Q: What does r2SCAN+U give for monoclinic BaCr3P4O14 (space group P21/c)?
A: The computed energy band gap is 1.85 eV.

Task: estimate the DFT-r2SCAN result for monoclinic CrAcO4Br (space group C2/m).
Answer: computed energy band gap 1.30 eV

Q: What does r2SCAN+rVV10 give for trigonal PtHfS3Te (space group P3m1) (uniaxial [0001] strain of +1.5%)?
A: The computed energy band gap is 0.49 eV.

Task: estimate the DFT-HSE06 result for monoclinic ZrS2 (zirconium(IV) sulfide) (space group C2/m).
Answer: computed energy band gap 1.82 eV
When ZrS2 (C6, P-3m1) is measured, the band gap is 1.68 eV (indirect).

Task: estimate the DFT (LDA) result for cubic Ni6Sc2B (space group Fm-3m) (uniaxial [110] strain of +0.8%).
Answer: computed energy band gap 0.00 eV

Q: What does SCAN+rVV10 give for Pd3Cd2 (space group I4/mmm)?
A: The computed energy band gap is 0.00 eV.

Task: estimate the LAK result for orthorhombic VPbO3Cl (space group Pnma) (geometry optimized at the r²SCAN+rVV10 level).
Answer: computed energy band gap 2.45 eV
Experiment gives it a band gap of 2.25 eV (powder, diffuse reflectance).

Q: What does HSEsol give for Cs5Te3 (space group I4/m)?
A: The computed energy band gap is 1.23 eV.

Task: estimate the optB88-vdW result for tetragonal Zr2HfLuN (space group P4/mmm).
Answer: computed energy band gap 0.00 eV

Task: estimate the vdW-DF2 result for Ga6AlBN4As4 (space group P1) (+1.5% biaxial strain in the (001) plane).
Answer: computed energy band gap 0.00 eV

Q: What does DFT-HSE06 give for monoclinic TaTi5O12 (space group C2/m)?
A: The computed energy band gap is 0.70 eV.

Task: estimate the r2SCAN+U+rVV10 result for monoclinic Ti3In4Br12 (space group Cm).
Answer: computed energy band gap 1.15 eV

Task: estimate the HSEsol result for trigonal AlAgBaF6 (space group P312) (at 1.5 GPa).
Answer: computed energy band gap 4.95 eV

Task: estimate the DFT-HSE06 result for C11H14O2S (space group P21).
Answer: computed energy band gap 5.02 eV

Q: What does DFT-HSE06 give for tetragonal Bi2Ca4Sb (space group I-42d)?
A: The computed energy band gap is 0.00 eV.

Q: What does M06-HF give for tetragonal AlCuSiTe4 (space group I-4)?
A: The computed energy band gap is 6.20 eV.

Q: What does r2SCAN0 give for trigonal ZnPb5Se2Te4 (space group P3m1)?
A: The computed energy band gap is 1.77 eV.

Task: estimate the DFT-r2SCAN result for monoclinic NpAuBaO6 (space group C2).
Answer: computed energy band gap 0.95 eV

Task: estimate the DFT-r2SCAN result for tetragonal AlNi4Y2Ge3 (space group P-4m2).
Answer: computed energy band gap 0.00 eV

Task: estimate the DFT-HSE06 result for monoclinic Sc6SiTe5 (space group C2/m).
Answer: computed energy band gap 0.00 eV

Task: estimate the DFT-r2SCAN result for NbV3W2 (space group Cmmm).
Answer: computed energy band gap 0.00 eV

Task: estimate the DFT-HSE06 result for tetragonal Ti2Ca2BaO7 (space group I4/mmm).
Answer: computed energy band gap 3.25 eV

Q: What does DD-RSH-CAM give for orthorhombic AlBeBO4 (space group Pnma)?
A: The computed energy band gap is 10.21 eV.

Task: estimate the DFT-HSE06 result for Tl3CuCd2F9 (space group C2/m).
Answer: computed energy band gap 4.12 eV